Measured properties

[experimental] Ba3Lu2Zn5O11 (F-43m, Z = 8, diffraction): cell volume V = 2434 Å³
[experimental] Ir (fcc, Fm-3m, 4 atoms per cell, 298 K): cell volume V = 56.18 Å³
[experimental] V3Ir (Pm-3n, Z = 2, diffraction): cell volume V = 109.6 Å³
[experimental] TiO (Fm-3m, Z = 4, diffraction): cell volume V = 79.12 Å³